Crystal & Space group & Case & Functional & Remark & Result & lab value \\
\hline
YSrNaCl$_6$ & P$\bar{3}$1c, trigonal & - & r2SCAN+rVV10 shifted to the HSE06 gap & - & direct absorption edge (α = 1 μm⁻¹) 6.52 eV; theoretical excess of the optical onset over the energy gap 0.26 eV; direct absorption edge (α = 10 μm⁻¹) 6.64 eV; absorption coefficient at 589 nm from direct transitions 0.00 per μm; theoretical maximum power conversion efficiency of a 0.5 μm thick solar cell from direct absorption 0.0 % & - \\
CdHfO3 & R-3 & - & GGA-PBEsol & - & mass per unit volume 8.658 g/cc; mean nearest-neighbour distance 2.076 Å; length of lattice vector a 5.499 Å; unit-cell parameter c 14.89 Å; average distance from the Cd site to its 6 nearest neighbors 2.343 Å & - \\
Mg(NH3)(H5BN)2 & P21/c & - & r2SCAN+rVV10 & - & density of states effective mass of holes 7.3 mₑ; N$_V$ (300 K) 5e+20 cm^-3; energy offset between the first and second valence bands 0.00 eV & - \\
CaTa/a-Al$_2$O$_3$ & - & - & r²SCAN & a learned potential made the glass; this method failed a lab check: effective work function on HfO₂ & effective work function 3.246 eV & - \\
amorphous Si$_{0.56}$N$_{0.44}$ (2.637 g/cm3) & - & - & r2SCAN+rVV10 & a learned potential made the glass & c$_v$ (harmonic, 500 K) 0.927 kJ/(kg K); c$_v$ (harmonic, 600 K) 0.982 kJ/(kg K) & - \\
AuNi$_4$Lu & F$\bar{4}$3m, cubic & - & r²SCAN & - & unscreened free-carrier plasma energy ħω_p 3.35 eV; −Re(ε)/Im(ε) at a wavelength of 633 nm 0.47; solar absorptance of an opaque sample 36 %; visible light transmittance of a 10 nm film 23 %; ⟨ε$_2$^inter⟩ (800–2500 nm) 50 & - \\
Na2Ti6O13 & C2/m & - & r²SCAN & - & titanium 3d occupation number per atom 2.0; occupied Ti 3d band centre relative to the VBM -2.83 eV; oxygen 2p occupation number per atom 4.9; occupied O 2p band centre relative to the VBM -2.01 eV & - \\
Re$_6$La$_4$O$_{19}$ & I23, cubic & - & r²SCAN & - & oxygen 2p occupation number per atom 4.8; centroid of the occupied O 2p PDOS (E$_F$ = 0) -5.29 eV & - \\
ScIrPtAl & F-43m & - & r²SCAN & - & theoretical band-gap energy 0.00 eV & - \\
Mg$_5$SrSb$_4$ & P$\bar{3}$m1, trigonal & - & r²SCAN & - & mean atomic volume 28.3 Å³/atom & - \\
scandium(III) telluride & R$\bar{3}$, rhombohedral & - & r2SCAN with spin–orbit coupling & The undoped crystal's own electrons and holes change the coefficient by 10 μV/K or more up to 10¹⁸ per cm³ at 300 K, up to 10¹⁹ at 600 K and up to 10²⁰ at 900 K, and the second set's often at heavier doping and lower temperature too. Those values hang on the gap, and on giving electrons and holes the same relaxation time. r2SCAN usually makes a gap too narrow. HSE06 gives these bands a gap of 0.56 eV & S$_{undoped}$(300 K) with DOS scattering 289 μV K⁻¹; S$_{undoped}$(600 K) with DOS scattering 164 μV K⁻¹; S$_{undoped}$(900 K) with DOS scattering 128 μV K⁻¹ & - \\
orthorhombic antimony selenide (100) covered by orthorhombic silicon triboride (110) & - & - & r2SCAN+rVV10 & - & ideal work of separation (W$_{sep}$) 1.42 J m-2; shortest interfacial contact distance 2.01 Å; interfacial dipole shift -0.453 eV & - \\
RbTeSe & C2, monoclinic & - & r2SCAN+rVV10 shifted to the HSE06 gap & - & refractive index in the long-wavelength limit 2.61; optical dielectric constant 6.80; RI at 589 nm 3.14; birefringence in the long-wavelength limit 0.431; Δn at 589 nm 0.998; direct absorption edge (α = 1 μm⁻¹) 1.30 eV & - \\
AlCo$_6$Ge & P4/mmm, tetragonal & - & r²SCAN & - & net magnetization 1.15 μB/atom & - \\
Yb$_3$H$_8$ & P$\bar{3}$1m, trigonal & - & HSE & - & max. abs. magnetic moment per Yb atom (within atomic spheres) 0.97 μ_B & - \\
Al$_4$ZnAs$_4$Te & R3m, rhombohedral & in the unit cell of ZnAl$_4$As$_4$Se & HSE & - & theoretical minimum direct band gap 2.341 eV; isotropic shear modulus μ (Hill approximation) 39.65 GPa; polycrystalline Young's modulus (Hill) 102.6 GPa; elastic tensor component C$_{11}$ 144.5 GPa; elastic tensor component C$_{12}$ 56.15 GPa; elastic tensor component C$_{13}$ 48.22 GPa & - \\
Fm-3m TiN(100) on P-42m AgIn5Se8(001) & - & - & r2SCAN+rVV10 & - & shortest interfacial contact distance 2.45 Å; interfacial dipole shift -1.65 eV & - \\
GaCuPtNi & Pmmm, orthorhombic & - & r²SCAN & - & density of states at the Fermi level 0.28 per eV per atom & - \\
C16H20N10O4S2Zn & P-1 & - & r2SCAN+rVV10 & - & zinc electric field gradient (V$_{zz}$) 3.08 ×10²¹ V/m²; asymmetry parameter of the electric field gradient at Zn 0.67; magnitude of C$_Q$(Zn) 9.10 MHz; highest ν$_{NQR}$(Zn) 2.54 MHz; sulfur electric field gradient (V$_{zz}$) 21.5 ×10²¹ V/m²; asymmetry parameter of the electric field gradient at S 0.06 & - \\
ZrTeS$_4$ & C2/m, monoclinic & - & r2SCAN+rVV10 & - & E_above_hull 104 meV/atom; cohesive energy 4.32 eV atom⁻¹; mass per unit volume 4.03 g/cc; spin-orbit-corrected formation energy per atom -0.848 eV atom⁻¹ & - \\
Cd2SiO4 & Fddd & - & revPBE+D3, Reuss's bound, as under hydrostatic pressure & - & bulk modulus B$_0$ 110 GPa & bulk modulus = 119.5 GPa (by diffraction, on a single crystal) \\
HgAu2F8 & P4/mcc & - & r²SCAN & - & theoretical lowest direct energy gap with spin–orbit effects 1.97 eV & - \\
CaIrO3-type Ga2O3 & Cmcm & - & r²SCAN & - & theoretical minimum direct band gap 2.245 eV & Ga2O3 (β, C2/m): smallest direct gap = 4.9 eV (ARPES) \\
Cu$_3$FeP$_4$O$_{16}$ & Pm, monoclinic & - & r2SCAN+U & - & net magnetization 0.00 μB/atom & - \\